crystal  symmetry  system  expt.  theory  volume [Å³/atom]
CsSi  I41/acd  -  CsSi (P-43n): volume = 38.53 Å³/atom (293 K, diffraction)  r²SCAN  37.8
K2AuBr4  P4/mmm  -  -  HSE06  35.5
L12 FeNi3  Pm-3m  -  volume = 11.14 Å³/atom (diffraction)  PBE  11.1
elpasolite Rb2NaGaF6  -  -  -  r²SCAN  14.7
Ni3In2Bi intermetallic  P6/mmm, #191  +1.5% (0001) biaxial strain  -  r²SCAN  18.0
C3H10Cl2N2O4  P-1, #2  -  volume = 9.76 Å³/atom (100 K, diffraction)  MACE-MPA-0+D3(BJ) (machine-learned potential)  10.3
Ba2Si3O8  P21/c  -  volume = 15.64 Å³/atom (diffraction)  r²SCAN+rVV10  15.5
hafnium zirconium titanium oxide (Hf6ZrTiO2)  P4/mmm, #123  -  -  SevenNet-l3i5 (machine-learned potential)  17.7
Cd5Se3Te2  Imm2  -  -  PBEsol  30.4
LaPtCu2 intermetallic  R3m, #160  -  -  BLYP  21.0
Cr  Im-3m  -  volume = 11.99 Å³/atom (diffraction)  PET-MAD-S 1.6 (machine-learned potential)  11.4
Zn7S3Se4  Imm2, #44  +0.5% (001) biaxial strain  -  MACE-MPA-0+D3(BJ) (machine-learned potential)  21.4
RbSb2(PO4)(SO4)2  P-1  -  -  r²SCAN  14.7
rubidium potassium lithium oxide (RbKLi2O2)  Pcca, #54  -  -  r²SCAN+rVV10  15.1
1T-HfS2  P-3m1  -  -  vdW-DF-C09  21.4
Ag2CuAl4 intermetallic  R3m, #160  -1% (0001) biaxial strain  -  MACE-MPA-0 (machine-learned potential)  15.7
Ni2Ag2Cu3Al3 intermetallic  Cm, #8  -  -  PET-OMat-S (machine-learned potential)  14.2
In3O3(PO4)  R3m  -  -  r²SCAN  13.9
Au7Pt intermetallic  I4/mmm, #139  -  -  EAM (force field)  16.7
CaAc2HfO6  P21/c  -  -  r²SCAN  15.2
ScPt6Bi intermetallic  P4/mmm, #123  -  -  BEEF-vdW  17.4
Hf16Ta2CdGa4C12Bi4  P-3m1, #164  -  -  r²SCAN+rVV10  16.5
RuCo2NiGe2  P3m1  -  -  PET-OMat-S (machine-learned potential)  12.3
thallium rhodium bromide (Tl2RhBr6)  Fm-3m, #225  -  -  r²SCAN+rVV10  28.5
Ir2O3  Imma  -  -  r²SCAN  11.2
Sc4NiGa intermetallic  C2/c, #15  -  -  r²SCAN  20.6
VMoNi8 intermetallic  P4/m, #83  -  -  PBEsol  11.0
titanium tin silicide (TiSnSi)  P-3m1, #164  -  -  r²SCAN  19.7
cadmium titanium bromide (CdTiBr6)  R-3, #148  -  -  optB88-vdW  27.9
RuHf0.267Al0.733  Pm-3m, #221  disordered solid solution  -  r²SCAN  14.3
In7Ga intermetallic  Fm-3m, #225  -  -  r²SCAN  25.2
rhenium osmium carbide (Re4OsC)  Pmm2, #25  -  -  r²SCAN  13.0